Simulation summary

Crystal  Space group  Case  Functional  Remark  Calculated band gap [eV]  experiment
In3AsSSe2 (1 0 0)  No. 31  slab thickness = 6.2 Å  r²SCAN  -  1.38  -
KAgMoBr6  No. 15  -  HSE06  -  0.62  -
SiSbS3  No. 148  -  HSE06+D3(BJ)  -  1.36  -
BeCu2PbS4  No. 121  -  HSE06  -  0.00  -
HfZr4Zn  No. 123  -  rMS-RPBEl  -  0.00  -
YNp2O6  No. 164  -  HSE06  -  0.51  -
Y3ScO6  No. 146  uniaxial [0001] strain of -0.8%  HSE06  -  6.20  -
Zr8Mo15TeO64  Cm  -  HSE06  -  4.15  -
Li3H3I2ClBr3  No. 8  biaxially strained by +1% in the (001) plane, cell otherwise fixed  PBEsol  -  3.76  -
KNbCl6  No. 216  -  r2SCAN+rVV10  -  2.32  -
double perovskite Ba2NiWO6  -  -  HSE06  -  4.61  band gap 3.2 eV (powder, UV-visible diffuse reflectance)
NaCaYF6  No. 143  -  HSE06  -  9.82  -
HfVSe3Te  No. 156  cell parameters taken from HfTaSe3Te  vdW-DF2  -  0.00  -
Cs8AuI4Cl3  R-3m  -  r2SCAN+rVV10  -  3.94  -
LaCrUO6  P-31c  -  HSE06  -  3.20  -
K3Fe2Se4  No. 62  -  HSE06  -  2.42  -
NaTlIBr  No. 160  -  HSE06  -  3.38  -
GdOH  No. 129  -  HSE06  -  2.43  -
Al6PSb5  Pmm2  -  HSE06  -  1.27  -
NbPt7  No. 12  -  r²SCAN  -  0.00  -
Pb4SnS3Se2  No. 44  -  HSE12s+SOC  doubtful: the gap is so narrow that the bands may be crossed or inverted  0.03  -
Ca2Mg(CO3)3  Cc  -  DD-r2SCANH  -  9.67  -
beta-PbO  -  uniaxial [001] strain of -1.6%  CAM-B3LYP  -  5.90  unstrained PbO (orthorhombic beta, Pbcm): band gap 2.5 eV
Cs2Li3GaS4  Ibam  -  HSE06  -  4.34  -